Measured properties

When SmGa4Co (Cmcm, Z = 4, 293 K, diffraction) is measured, the unit cell volume is 415.6 Å³.

When C3HN (C2/c, Z = 12, 153 K, diffraction) is measured, the unit cell volume is 809.9 Å³.

Researchers measured C6H4N4S (Pbcn, Z = 4, 123 K, diffraction) and found that its unit cell volume is 685.7 Å³.

When CdCO3 (otavite, R-3c, hexagonal axes, Z = 6) is measured, the unit cell volume is 338.5 Å³.

When Cs2SnCl6 (K2PtCl6 type, Fm-3m, Z = 4) is measured, the unit cell volume is 1110 Å³.

When ZnH7C2Se3NO8 (P-1, 44 atoms per cell, 293 K, diffraction) is measured, the unit cell volume is 472.3 Å³.

When Sn3Pt2 (P63/mmc, 10 atoms per cell) is measured, the unit cell volume is 209.5 Å³.

Researchers measured TlTmTe2 (α-NaFeO2 type, R-3m, hexagonal axes, Z = 3) and found that its unit cell volume is 412.1 Å³.

When HCCl3 (Pnma, 20 atoms per cell, 120 K, diffraction) is measured, the unit cell volume is 408.4 Å³.

Researchers measured TiAlCo2 (Fm-3m, Z = 4) and found that its unit cell volume is 200.1 Å³.

When ZrGeTe (P4/nmm, 6 atoms per cell, diffraction) is measured, the unit cell volume is 126.2 Å³.

Researchers measured ZnSO4 (Pnma, 24 atoms per cell, crystal structure refinement) and found that its unit cell volume is 277.1 Å³.

Researchers measured CoH13C6N2Cl3 (P21, 50 atoms per cell, 293 K, diffraction) and found that its unit cell volume is 513.6 Å³.

When NbO (Pm-3m, 6 atoms per cell, X-ray diffraction) is measured, the unit cell volume is 74.62 Å³.

When HgH8C4S4N6 (Pca21, Z = 4, 293 K, diffraction) is measured, the unit cell volume is 1215 Å³.

When Ge3Pb5O11 (P3, 57 atoms per cell, diffraction) is measured, the unit cell volume is 955.4 Å³.

Researchers measured NpCl3 (hexagonal, P63/m, 8 atoms per cell) and found that its unit cell volume is 204.2 Å³.

When RbAlF4 (H0_8, P4/mmm, 6 atoms per cell) is measured, the unit cell volume is 82.62 Å³.

When HfGaRh (P-62m, Z = 3, X-ray diffraction) is measured, the unit cell volume is 149 Å³.

Researchers measured Ag2Te9Pd14 (I4/m, Z = 2, diffraction) and found that its unit cell volume is 949.1 Å³.

When MnClO3 (Cmc21, 20 atoms per cell, single crystal, single-crystal X-ray diffraction) is measured, the unit cell volume is 361.3 Å³.

Researchers measured Co3BPO7 (Cm, Z = 4, diffraction) and found that its unit cell volume is 528.2 Å³.

When Sc2Ni12P7 (P-6, 21 atoms per cell, diffraction) is measured, the unit cell volume is 252.6 Å³.

When K3AuSe13 (P2/c, Z = 2, diffraction) is measured, the unit cell volume is 994.3 Å³.